Simulation summary

Compound & Symmetry & Method & Remark & Result & expt. \\
\hline
monoclinic CaC2-III & - & vdW-DF3-opt1 & without LO-TO splitting & highest-frequency Γ mode without LO–TO splitting 1895 cm-1 & CaC2 (I4/mmm): highest zone-centre phonon 1860 cm⁻¹ (powder) \\
Cs2HgBiH & P21/m & r²SCAN+rVV10 & - & mean Cs Bader volume 43.3 Å3; mean Hg Bader volume 33.9 Å3; mean Bi Bader volume 55.6 Å3; mean H Bader volume 14.6 Å3 & - \\
film of Rh(111) (Fm-3m) on AlN(10-10) (P63mc), coincidence cell 2 & - & r²SCAN+rVV10 & this method failed a lab check: work of separation & work per unit area to separate the interface into two free surfaces 2.65 J/m^2 & - \\
Ba3SrAg4Se6 & Cm & r2SCAN meta-GGA & - & average volume per atom 27.9 Å^3/atom & - \\